First-principles data

LiCe2AgO2Te2 (P-4m2) was studied in r²SCAN, where its energy above the convex hull equals 4 meV per atom, its cohesive energy equals 5.07 eV/atom, its ρ_calc equals 6.57 g cm⁻³ and its SOC-corrected formation energy equals -2.242 eV/atom.

A Pm_Bi center in GaBi3S6 (Cmc2_1) (Wyckoff site 8b, x = 0.19, y = 0.4, z = 0.07) was studied in r2SCAN+rVV10 with HSE06 band edges (remark: further charges may be stable; Its formation energy is below zero at every Fermi level, so either the crystal takes up this defect in bulk, or a competing phase that would limit it isn't listed; 4f levels left out), where its trap level E_t − E_v (3+/2+) equals 0.37 eV, its trap depth E_c − E_t (3+/2+) equals 1.77 eV, its trap level E_t − E_v (2+/0) equals 0.72 eV and its trap depth E_c − E_t (2+/0) equals 1.42 eV.

Within r²SCAN, Ni8SiAs2 (C2/m) is found to have an elastic stiffness C11 of 277 GPa, an elastic stiffness C12 of 139 GPa, an elastic stiffness C13 of 135 GPa, an elastic stiffness C22 of 303 GPa, an elastic stiffness C23 of 167 GPa and an elastic stiffness C33 of 268 GPa.

Within r2SCAN with HSE06 band edges, a F_O center in NbAlSr2O6 (Fm-3m) (remark: further charges may be stable) is found to have a luminescence band width at 300 K for capture of a hole by the defect with charge 0 of 0.69 eV.

A V_Mo^0 center in Mo3P4O14 (P-1) (molybdenum chemical potential at its upper limit) was studied in r2SCAN+U, where its E_form equals 1.6 eV.

PdAl8 (I4/mmm) was studied in GGA-PBEsol, where its volume equals 16 Å³/atom.

an In2Pt(100) slab (Fm-3m) (terminated by 2 In over Pt) was studied in r²SCAN, where its work function equals 3.7 eV.

Ga2Ni9Fe (P4/mmm) was studied in r²SCAN, where its mean Fe Bader volume equals 10.0 Å3, its mean Ni Bader volume equals 11.1 Å3 and its mean Ga Bader volume equals 11.0 Å3.

Within r²SCAN, Ag3SrBa2O6 (P4/mmm) is found to have a resistivity–mean free path product along the worst axis of 690 ×10⁻¹⁶ Ω m².

VCrMn2Se6 (R3) (300 K) was studied in r²SCAN (remark: metallic, and in good metals electrons carry most of the heat; the lattice part leaves out scattering by electrons, so may be too high), where its lattice thermal conductivity κ_L equals 4.8 W m-1 K-1, its phonon thermal conductivity of the isotopically pure crystal equals 4.9 W m-1 K-1, its lattice thermal conductivity κ_L for 100 nm grains equals 3.2 W m-1 K-1, its lattice thermal diffusivity equals 2.5 mm²/s, its isochoric volumetric heat capacity equals 1.91 MJ/(m³ K) and its heat-capacity-weighted mean anharmonic linewidth relative to frequency (%) equals 1.2.

Within r2SCAN with spin–orbit coupling, electrons in Li2ZnSnS4 (Pc) is found to have a Seebeck coefficient S at T = 300 K and doping concentration 1e+18 cm⁻³ of -392 uV/K, a Seebeck coefficient S at T = 300 K and doping concentration 1e+19 cm⁻³ of -203 uV/K, a Seebeck coefficient S at T = 300 K and doping concentration 1e+20 cm⁻³ of -78 uV/K and a Seebeck coefficient S at T = 300 K and doping concentration 1e+21 cm⁻³ of -60 uV/K.

Within r²SCAN, SrInAl (C2/m) is found to have an electronic density of states at the Fermi level N(E_F) of 0.24 per eV per atom.

Zn2LaPN4 (I-42m) (300 K) was studied in r²SCAN, where its heat-carrier mean free path (median) equals 67 nm, its median group velocity of heat-carrying phonons equals 3.4 km/s and its median phonon lifetime (heat-carrying modes) equals 17 ps.

Within HSE06+D3, Ge2H4O2SSe (Pc) (P = 2 GPa) is found to have a maximum distance from H to its first-shell neighbors of 1.516 Å and a relative volume change of -10.05 %.

Hf2Si (P-62m) was studied in HSE, where its v_t (polycrystal) equals 2.911 km/s and its elastic Debye temperature θ_D equals 359.9 K.

Within r²SCAN, AgKFr2F6 (Fm-3m) is found to have a theoretical energy band gap of 1.5 eV.

A 2D sheet of HfNa2I6 (R-3) (1 ML) was studied in HSE06+D3, where its energy of cleavage equals 0.1 J m⁻².

A Mg_Ti center (8-fold site) in NiTi5Sb3 (P6_3/mcm) (1 in every 20 substituted) was studied in HSE, where its ΔE_sub equals 1.5 eV.

Within r2SCAN+U, a random substitutional alloy of Ni0.5Zn0.5WO4 (P2/c) is found to have an average Ni–O nearest-neighbor distance of 2.07 Å and an average Zn–O nearest-neighbor distance of 2.10 Å.

Ir2Nb (I4/mmm) was studied in BLYP, where its lowest Γ-point phonon frequency excluding acoustic modes (imaginary reported as negative) equals 30.44 1/cm.

Pd2ZrSr (P4/mmm) (under biaxial strain of -1.5% in the (001) plane, other dimensions fixed) was studied in r²SCAN, where its average nearest-neighbor distance equals 2.928 Å, its minimum first-shell distance around Zr equals 2.802 Å and its maximum distance from Zr to its first-shell neighbors equals 2.802 Å.

Co2SmB2 (I4/mmm) was studied in r²SCAN, where its elastic stiffness C11 equals 338 GPa, its elastic stiffness C12 equals 104 GPa, its elastic stiffness C13 equals 83.2 GPa, its elastic stiffness C33 equals 212 GPa, its elastic stiffness C44 equals 91.0 GPa and its elastic stiffness C66 equals 153 GPa.

Within r²SCAN, Cu4ScY2Si4 (Immm) is found to have a bulk elastic modulus of 117 GPa.

Within BSE on r2SCAN, Ta2O5 (C2) is found to have a linear dichroism in O K-edge XAS of 1.69 Mb and a redshift of the first oxygen K-edge peak from the conduction band onset by the Bethe-Salpeter equation of 0.6 eV.

ordered Cs1.5Li0.5PuS3 (C2/m) was studied in r2SCAN+rVV10 shifted to the HSE06 gap, where its principal refractive index at 589 nm (axis nearly normal to the ab plane) equals 2.31, its refractive index at 589 nm in a direction 32° from the b axis equals 2.71 and its n(589 nm) at 32° from the a axis equals 3.00.

Within r2SCAN+rVV10, Sr3BaSb2O (I4mm) (600 K) is found to have a lattice thermal conductivity κ_L of 1.3 W m-1 K-1, a phonon thermal conductivity of the isotopically pure crystal of 1.3 W m-1 K-1, a lattice thermal conductivity κ_L for 100 nm grains of 1.1 W m-1 K-1, a lattice thermal diffusivity of 1.0 mm²/s, an isochoric volumetric heat capacity of 1.30 MJ/(m³ K) and a heat-capacity-weighted mean anharmonic linewidth relative to frequency (%) of 5.4.

skutterudite RhSb3 was studied in LDA, where its ΔE_f equals -0.4 eV/atom. Experiment gives it a formation enthalpy of -140 kJ/mol (by direct synthesis calorimetry).

Within HSE, Au2Pd3Hf (Cmmm) is found to have a lowest Γ-point phonon frequency excluding acoustic modes (imaginary reported as negative) of 83.46 1/cm.

TiVMnCo (P4mm) was studied in r²SCAN, where its magnetization equals 0.25 T and its DOS spin polarization at E_F equals 79 %.

An In_Cd center in SnCdAg2Se2S2 (Fmm2) (in the growth regime where the defect forms most readily) was studied in r2SCAN+rVV10 with HSE06 band edges, where its formation energy in the +1 charge state with the Fermi level at the valence band maximum equals -0.10 eV and its formation energy in the 0 charge state with the Fermi level at the valence band maximum equals 0.79 eV.

Within HSE, chalcopyrite BeSiAs2 (I-42d) is found to have a theoretical energy band gap of 1.7 eV.

Within r²SCAN, Ga3CoY4 (Pmm2) is found to have a 4p orbital population per Ga atom (occupied states) of 2.5 and an occupied Ga 4p band center relative to the Fermi level of -1.85 eV.